First-principles data

Al₄SbAs₃ (P-43m), temp. 300 K by r²SCAN+rVV10 => lattice thermal conductivity 53 W/(m K), isotopically pure lattice thermal conductivity 54 W/(m K), lattice thermal conductivity in 100 nm grains 16 W/(m K), lattice thermal diffusivity 35 mm²/s, isochoric heat capacity 1.52 MJ/(m³ K), heat capacity weighted anharmonic linewidth percent of frequency 0.25
LaNi3Ir2 (Cmmm) by r2SCAN meta-GGA => interband ε2 (3 eV) 14, interband ε2 (5 eV) 7.2
P63/mmc Ru(0001) on Amm2 BaTiO3(010) by r²SCAN+rVV10 => shortest distance across 2.01 Å, interface dipole 1.50 eV
InGeSe (R-3m) by r²SCAN+rVV10 => bulk modulus 35 GPa
Nb7Ru6B8 (P6/m) by r2SCAN meta-GGA => phonon-limited resistivity at 300 K 76.0 μΩ cm
SnNb2O6 (C2/c), -3.6% uniaxial strain along [100] by r2SCAN meta-GGA => lattice constant a 16.56 Å, lattice constant b 4.956 Å, lattice constant c 5.613 Å, density 5.776 g/cm³, mean distance to the nearest neighbour 1.905 Å, shortest distance from O to its first shell of neighbours 1.833 Å; vs measured: SnNb2O6 (C2/c): a = 17.12 Å (film, 20 nm, X-ray diffraction, on the paper's own axes)
Nb₃InO₉ (P2₁) by r2SCAN meta-GGA => mean Bader charge (In) 2.04 e, mean Bader charge (Nb) 2.88 e, mean Bader charge (O) -1.19 e
Pd₂Ca (Imma) by HSE06 hybrid DFT => volume 20.4 Å³/atom
RuNaK₂F₆ (P2₁/c) by r2SCAN meta-GGA => distance to the next valence band of its spin 0.00 eV
TmIn3 (Pm-3m) by LAK => lattice constant a 4.667 Å; vs measured: a = 4.549 Å (diffraction)
SnTlLiBr₆ (P-31c) by HSE06 hybrid DFT => calculated band gap 2.20 eV
Sn₂MnZnO₆ (R3), temp. 300 K by r²SCAN+U => frequency below which heat is carried in 100 nm grains (50%) 76 cm-1, frequency below which heat is carried in 100 nm grains (90%) 206 cm-1
Y₄C₂SbP (P-6m2) by HSE06 hybrid DFT (remark: without LO-TO splitting) => highest zone-center phonon frequency 506 cm-1
Cr₄MoZr (F-43m) by r2SCAN meta-GGA => plasma frequency 2.86 eV, rms Fermi velocity 2.29 ×10⁵ m/s, resistivity times mean free path 14.7 ×10⁻¹⁶ Ω m²
B2 CoFe, dilute Mo dopant by r2SCAN meta-GGA (remark: it replaces Fe; with a chemical potential of -0.43 eV for the replaced atom) => heat of solution from its element 1.15 eV
Hf₂YCaN₄ (P2/m) by r2SCAN meta-GGA => net magnetic moment 0.00 μB/atom